| Crystal | Symmetry | Case | lab value | Method | Average volume per atom [A^3/atom] |
|---|---|---|---|---|---|
| WSi | P2$_{1}$3, cubic | - | - | DFT (PBEsol) | 14.2 |
| InAuPtSr | R3m, rhombohedral | - | - | r2SCAN+SOC | 24.6 |
| γ-Ga$_{4}$Cu$_{9}$ | - | - | - | DFT (r2SCAN) | 12.4 |
| PdWHf$_{2}$ | P4/mmm, tetragonal | uniaxial strain ε = +3% along [110] | - | rev-vdW-DF2 | 18.3 |
| perovskite MnRbF$_{3}$ | Pm$\bar{3}$m, cubic | - | - | HSE06+D3 | 15.0 |
| Hg$_{2}$Cd$_{2}$MgTe$_{5}$ | I$\bar{4}$m2, tetragonal | - | - | r2SCAN+SOC | 34.9 |
| MgIn2Se2S2 | R-3m | - | - | r2SCAN+rVV10 | 25.5 |
| Ag$_{7}$AuCu | P312, trigonal | - | - | EAM (force field) | 16.5 |
| PtZn8 | I4/mmm | - | - | DFT (r2SCAN) | 14.0 |
| VGe$_{2}$ | P6$_{2}$22, hexagonal | - | - | MS-PBEl | 14.4 |
| YLaCN$_{2}$O$_{2}$ | P3m1, trigonal | under 15 GPa pressure | - | SevenNet-l3i5 (machine-learned potential) | 13.9 |
| Au$_{2}$MgF$_{8}$ | I$\bar{4}$, tetragonal | - | Au2MgF8 (P21/c): volume 14.02 Å³/atom (diffraction) | DFT (r2SCAN) | 13.7 |
| Bi$_{4}$P$_{6}$Se$_{18}$ | P2$_{1}$/c, monoclinic | - | Bi4P6Se18 (P-1): volume 26.32 Å³/atom (293 K, diffraction) | r2SCAN+rVV10 | 26.9 |
| Ta$_{4}$Li$_{2}$O$_{11}$ | R$\bar{3}$c, rhombohedral | - | - | r2SCANh | 11.9 |
| InAlCd$_{4}$Sr$_{2}$Si$_{2}$ | C2, monoclinic | under 1.5 GPa pressure | - | PET-OMAD-S (machine-learned potential) | 22.5 |
| CdCu$_{2}$GeSe$_{3}$Te | Cm, monoclinic | uniaxial strain ε = +0.5% along [010] | - | DFT (PBEsol) | 23.9 |
| InBaAsO | Pmc2$_{1}$, orthorhombic | - | - | r2SCAN+rVV10 | 27.8 |
| GaCdDy | P$\bar{6}$2m, hexagonal | - | - | DFT (r2SCAN) | 21.8 |
| Zn$_{4}$KP$_{3}$ | R$\bar{3}$m, rhombohedral | - | volume 20.19 Å³/atom (200 K, diffraction) | DFT (r2SCAN) | 19.9 |
| Zn$_{5}$MgSc$_{6}$ | Immm, orthorhombic | - | - | DFT (r2SCAN) | 19.1 |
| NiCo$_{2}$Fe$_{6}$Si$_{3}$ | Imm2, orthorhombic | - | - | SevenNet-0 (machine-learned potential) | 11.1 |
| NaCeCdCl6 | P-31c | - | - | r2SCAN+U | 28.2 |
| InPtMg$_{2}$Sr | I4mm, tetragonal | - | - | DFT (PBEsol) | 24.2 |
| TaHfCa$_{2}$N$_{4}$ | P2/m, monoclinic | - | - | DFT (r2SCAN) | 12.4 |
| CsAuMgTe2 | Cmme | -1.5% biaxial strain in the (010) plane | - | SevenNet-0 (machine-learned potential) | 38.0 |
| PaTe$_{2}$I$_{2}$ | C2/m, monoclinic | - | - | r2SCAN+rVV10 | 38.1 |
| LiIO3 | P63 | - | volume 13.44 Å³/atom (diffraction) | revPBE | 15.6 |
| Fe$_{3}$Mn$_{3}$Ge$_{2}$Te$_{2}$ | C2/m, monoclinic | - | - | DFT (r2SCAN) | 17.0 |
| Bi$_{2}$Ag$_{3}$Cs$_{3}$ | I$\bar{4}$3m, cubic | - | - | DFT (r2SCAN) | 39.6 |
| CsK2RhO2 | I4/mmm | +3% biaxial strain in the (001) plane | - | DFT (r2SCAN) | 24.6 |
| Tb₄CuAl₁₂ | Im3̄m, cubic | - | - | DFT (r2SCAN) | 18.7 |
| GaIn$_{5}$P$_{4}$Sb$_{2}$ | C222, orthorhombic | - | - | DFT (LDA) | 26.9 |